Calculated properties

formula & space group & system & functional & remark & result & observed \\
\hline
Sr2Au4ZnAgAl4 & C2/m & - & r²SCAN+SOC & doubtful: it includes the strain energy of another functional's geometry & formation energy per atom -0.57 eV/atom & - \\
wolframite-type ZnWO$_4$ & - & - & r²SCAN+rVV10 & - & formation energy per atom -2.18 eV/atom & formation enthalpy = -1231 kJ/mol (298 K, Kubaschewski's thermochemical tables) \\
ThRu$_2$GeSi & I4mm & - & DFT (r2SCAN) & - & reflectance dip wavelength 410 nm; dip reflectivity R$_{dip}$ 39 % & - \\
SrPb$_2$ & P$\bar{3}$m1 & - & DFT-PBEsol & - & atomic volume 33.8 A^3/atom & - \\
FeN$_4$ & P$\bar{1}$ & - & hybrid DFT (HSE06) & - & maximum local spin moment 0.001 μ_B & - \\
Ni$_9$IrGe$_2$ & P4/mmm & - & DFT (r2SCAN) & - & avg. Bader charge (Ni) 0.02 e; avg. Bader charge (Ir) -0.51 e; avg. Bader charge (Ge) 0.16 e & - \\
HfZnGaAl & Pmmm & - & DFT (r2SCAN) & - & electron-phonon resistivity at 300 K 7.1 micro-ohm cm & - \\
GdCuOSe & P4/nmm & - & hybrid DFT (HSE06) & - & theoretical maximum bandgap in the neighbourhood of the Fermi energy 2.323 eV; theoretical HOMO-LUMO energy gap ΔE$_{HL}$ 2.323 eV; maximum local spin moment 6.932 μ_B & - \\
La$_2$Mg$_4$RuAg & Amm2 & - & DFT (r2SCAN) & - & colour parameter L* 80; CIELAB a* 1; b* coordinate in CIELAB colour space 3; chroma C* 3 & - \\
Nb$_6$PtSb & Pm$\bar{3}$ & - & DFT (r2SCAN) & - & C11 315 GPa; C12 119 GPa & - \\
Cd2TeSe & P-4m2 & (112) surface & r²SCAN+rVV10 & - & surface ionisation energy 5.70 eV & - \\
Sc$_3$IrGa$_3$Ge$_2$ & P$\bar{6}$2m & - & DFT (r2SCAN) & - & Fermi-level density of states g(E$_F$) in the presence of SOC 0.25 per eV per atom & - \\
Pd$_2$B & Pnnm & +2% uniaxial strain along [001], other dimensions held & hybrid DFT (HSE06) & - & lowest optical-branch frequency at the BZ center (negative for an imaginary mode) 84.89 cm⁻¹ & - \\
TlCdFeF6 & P-31c & - & r²SCAN+U & - & energy above the convex hull 47 meV per atom; D$_{calc}$ 5.06 g cm⁻³; E$_{form}$ (SOC) -2.399 eV/atom & - \\
tetragonal SrHfO3 & I4/mcm & - & DFT (r2SCAN) & - & average electronic permittivity ε$_{el}$ 4.08 & - \\
CdI2-type SiS$_2$ & - & +3% biaxial strain in the (0001) plane, other dimensions held & HSE06+D3 & - & lowest optical-branch frequency at the BZ center (negative for an imaginary mode) 237.2 cm⁻¹ & - \\
CuAu5Si & P4/mmm & - & DFT (r2SCAN) & - & unscreened intraband plasma energy 7.44 eV; minimum Drude plasma frequency over polarization directions 7.21 eV; −Re(ε)/Im(ε) at a wavelength of 633 nm 1.7; solar absorptance of an opaque sample 23 %; visible light transmittance of a 10 nm film 40 %; energy width ΔE of the hyperbolic window 0.00 eV & - \\
Bi2WO4(TeO3)2 & C2/c & N on O's site, site 8f at 0.22 -0.0 0.45 & r²SCAN+rVV10 with HSE06 band edges & - & (3+/2+) charge transition level below the CBM 3.44 eV & - \\
Cu$_7$Ag & C2/m & - & DFT (r2SCAN) & - & modulus of rigidity (G) 46.6 GPa; E 127 GPa; Poisson ratio 0.36; D$_{calc}$ 9.41 g cm⁻³; modulus of hydrostatic compression 152 GPa; Ranganathan–Ostoja-Starzewski anisotropy index 2.2 & - \\
SrSbS$_2$F & P$\bar{1}$ & $\mathrm{Tb_{Sr}}$ center, site 2i at 0.23 0.48 0.11, in the growth that favours it most & r²SCAN+rVV10 with HSE06 band edges & further charges may be stable & E$_f$(q = +1, E$_F$ = E$_{VBM}$) -1.64 eV & - \\
AgSb & Cmcm & - & r²SCAN+rVV10 & - & 4d orbital population per Ag atom (occupied states) 9.8; barycentre of the filled part of the Ag 4d band referenced to the Fermi energy -4.95 eV; 5s orbital population per Sb atom (occupied states) 1.8; barycentre of the filled part of the Sb 5s band referenced to the Fermi energy -9.11 eV; 5p orbital population per Sb atom (occupied states) 3.4; barycentre of the filled part of the Sb 5p band referenced to the Fermi energy -3.22 eV & - \\
Sc3FeGe3 & C2/m & - & DFT (r2SCAN) & - & formation energy per atom -0.74 eV/atom & - \\
ScZrO & P4/nmm & - & hybrid DFT (HSE06) & - & elastic modulus C$_{33}$ 166.6 GPa; elastic modulus C$_{44}$ 76.55 GPa; ν (Hill average) 0.274; polycrystalline P-wave velocity 6.418 km/s; polycrystalline transverse sound velocity 3.583 km/s; Θ$_D$ (elastic) 479.6 K & - \\
β-Al1.25Ga0.75O3/β-In0.25Ga1.75O3 on β-Ga2O3(010) & - & - & a dielectric-dependent hybrid + spin-orbit coupling & - & electron barrier from β-Al$_{1.25}$Ga$_{0.75}$O$_3$ into β-In$_{0.25}$Ga$_{1.75}$O$_3$ -1.49 eV; theoretical band gap of β-Al$_{1.25}$Ga$_{0.75}$O$_3$ 6.37 eV; theoretical band gap of β-In$_{0.25}$Ga$_{1.75}$O$_3$ 4.85 eV & - \\